DFT results

tetragonal ordered Zn0.5Cd0.25Hg0.25Se (I-42m, #121) / GGA-PBEsol / volume 25.3 Å³/atom
trigonal PbCsO6I (P312, #149) / r²SCAN / volume 19.4 Å³/atom
rhombohedral ZrNiF6 (R-3, #148) / r2SCAN+U / volume 14.3 Å³/atom
monoclinic Mn2Rb3Cl8 (C2/m, #12) / r2SCAN+U+rVV10 / volume 29.7 Å³/atom
cubic Pb2Cm2O7 (Fd-3m, #227) / r²SCAN / volume 14.5 Å³/atom
hexagonal PdBaAs (P-6m2, #187) / PET-OMat-S (machine-learned potential) / volume 26.9 Å³/atom
triclinic AlGaMgSeS2Te (P1, #1), +1.6% biaxial strain in the (001) plane / HSE / volume 25.9 Å³/atom
trigonal PtHf2Se4Te2 (P3m1, #156) / rev-vdW-DF2 / volume 26.0 Å³/atom
triclinic C12H7CuF5N (P-1, #2) / r2SCAN+rVV10 / volume 10.4 Å³/atom
YScAs2 (R-3m) / GGA-PBEsol / volume 21.8 Å³/atom
hexagonal Zn3Au2La (P6/mmm, #191) / r²SCAN / volume 19.2 Å³/atom
orthorhombic AlMnSiO5 (Pnnm, #58) / r2SCAN+U / volume 11.5 Å³/atom
RbLi11TaSb3S16 (P-1) / GGA-PBEsol / volume 23.0 Å³/atom
double perovskite SmSr2SbO6 / r²SCAN / volume 14.5 Å³/atom
monoclinic HgNO2 (P2_1/c, #14) / r2SCAN+D4 / volume 16.6 Å³/atom
LaPt4Bi12 (Im-3) / r2SCAN+rVV10 / volume 28.7 Å³/atom
tetragonal IrLaGe3 (I4mm, #107) / r²SCAN / volume 20.0 Å³/atom
trigonal AlGa5Sb5As (P3m1, #156) / DFT-LDA / volume 27.2 Å³/atom
LaYAu2Si2 (P-3m1) / r²SCAN / volume 22.0 Å³/atom
orthorhombic Ag2RaSiS4 (I222, #23) / HSE / volume 24.2 Å³/atom
Co3(BO3)(PO4) (Cm) / r2SCAN+U / volume 11.1 Å³/atom [measured: volume = 11.00 Å³/atom (diffraction)]
Ta (Im-3m), +2.4% uniaxial strain along [111] / GGA-PBEsol / volume 17.8 Å³/atom [measured: unstrained Ta (Im-3m): volume = 18.06 Å³/atom (diffraction)]
monoclinic Sn2ZrBaO7 (C2, #5) / HSE / volume 16.4 Å³/atom
triclinic Zn3Sb2(NH3)12S8·2NH3 (P-1, #2) / r2SCAN+rVV10 / volume 10.9 Å³/atom